{"compound": "K2AgPSe4", "space_group": "Fddd", "method": "DFT-HSE06", "computed least direct gap [eV]": 2.63, "computed band gap with spin-orbit coupling [eV]": 2.29}
{"compound": "Ca3SbO6", "space_group": "R-3", "system": "neutral O vacancy, site 18f at 0.03 0.19 0.4, O-rich", "method": "DFT-r2SCAN", "formation energy [eV]": -0.3}
{"compound": "Li₂AgAsS₄", "space_group": "I4̄2m", "system": "biaxial ε_∥ = +4.5%, (100) plane", "method": "DFT-r2SCAN", "lowest optical phonon at the zone centre (negative if imaginary) [cm⁻¹]": 52.62, "mean electronic relative permittivity": 5.245, "long-wavelength refractive index (mean over directions)": 2.290}
{"compound": "zirconium(IV) fluoride (ZrF₄)", "space_group": "P2₁/c", "system": "F vacancy (VF), Wyckoff position 4e at (0.14, 0.66, 0.52)", "method": "DD-RSH-CAM", "transition level above valence band (+1/0) [eV]": 9.64, "transition level below conduction band (+1/0) [eV]": 1.55}
{"compound": "Ca₄AuGa", "space_group": "C2/c", "method": "DFT-r2SCAN", "interband ε2 (3 eV)": 2.9, "interband ε2 (5 eV)": 4.0}
{"compound": "Sc₂FeZn", "space_group": "P4/mmm", "method": "DFT-r2SCAN", "magnetisation [T]": 0.20, "spin polarisation at Fermi level [%]": -25}
{"compound": "Mg₃Zn₃Ga", "space_group": "C2/m", "method": "DFT-r2SCAN", "computed band gap [eV]": 0.0}
{"compound": "niobium trisulphide (NbS₃)", "space_group": "P1̄", "method": "DFT-HSE06", "computed layer band gap [eV]": 1.27}
{"compound": "scandium monosulphide (ScS)", "space_group": "P6̄m2", "system": "spin-orbit: if heavy", "method": "isotropic Eliashberg theory in r2SCAN", "superconducting temperature by isotropic Eliashberg theory [K]": 2.2, "measured": "ScS (Fm-3m): superconducting temperature = 4.8 K (by specific heat, on a polycrystal)"}
{"compound": "tetragonal platinous sulfide", "system": "-1% strain applied along the [100] axis", "method": "DFT-HSE06", "computed band gap [eV]": 1.6, "measured": "unstrained PtS (P42/mmc): optical gap = 0.8 eV (298 K)"}
{"compound": "Co(VO)₂(PO₄)₂", "space_group": "P2₁/c", "method": "r2SCAN+U", "electron density of states mass [m_e]": 12, "effective density of conduction states at 300 K [per cm³]": 1e+21, "distance to the next conduction band of its spin [eV]": 0.00, "hole density of states mass [m_e]": 20, "effective density of valence states at 300 K [per cm³]": 2.2e+21, "distance to the next valence band of its spin [eV]": 0.00}
{"compound": "vanadium(II) iodide (VI₂)", "space_group": "Pnnm", "method": "a test of r2SCAN+U+rVV10's magnetic order (no splitting calculated)", "remark": "not an altermagnet", "mean altermagnetic splitting in HSE06 [eV]": 0.000}